| Crystal | Space group | Method | Remark | E$_{form}$ [eV/atom] | lab value |
|---|---|---|---|---|---|
| intermetallic Hf$_{3}$Mo$_{2}$Pd | P4/mmm | BLYP | doubtful: it includes the strain energy of another functional's geometry | -0.31 | - |
| rubidium potassium vanadium chloride RbKV$_{2}$Cl$_{8}$ | R-3 | r2SCAN+U+rVV10 | - | -1.70 | - |
| indium gallium aluminum nitride InGa$_{3}$Al$_{4}$N$_{8}$ | P3m1 | PET-MAD-S 1.6 (machine-learned potential) | - | -1.05 | - |
| WO2 | I41/amd | r2SCAN+rVV10 | doubtful: it includes the strain energy of another functional's geometry | -1.93 | WO2 (P21/c): formation enthalpy = -587 kJ/mol, or -2.03 eV/atom |
| intermetallic La$_{2}$Mg$_{3}$Zn | R-3m | DFT (r2SCAN) | - | -0.19 | - |
| neodymium cobalt germanide NdCoGe | P4/nmm | DFT (r2SCAN) | - | -0.61 | - |
| rhombohedral CsGeCl3 | R3m | hybrid DFT (HSE06) | - | -1.41 | - |
| magnesium scandium selenide Mg$_{2}$Sc$_{2}$Se$_{5}$ | C2/m | r2SCAN+rVV10 | - | -1.71 | - |
| Zr3Zn4Sn2 | C2/m | DFT (r2SCAN) | - | -0.40 | - |
| intermetallic FeRhCo$_{2}$ | P4/mmm | DFT (r2SCAN) | - | -0.06 | - |
| rhodium palladium zinc silicide Rh$_{4}$Pd$_{6}$ZnSi$_{5}$ | Pm | DFT (r2SCAN) | - | -0.66 | - |
| intermetallic ZnAg | R-3m | RPA@r2SCAN | - | -0.05 | ZnAg (Pm-3m): formation enthalpy = -13 kJ/mol, or -0.068 eV/atom |
| intermetallic Ca$_{8}$Ga$_{2}$Al | C2/m | DFT (r2SCAN) | - | -0.29 | - |
| La2GeSi | P21/m | DFT (r2SCAN) | - | -0.86 | - |
| zinc antimonide ZnSb$_{2}$ | I4$_{1}$/amd | DFT (r2SCAN) | - | -0.08 | - |
| Ag$_{4}$TeO$_{5}$ | I4/m | DFT (r2SCAN) | - | -0.53 | - |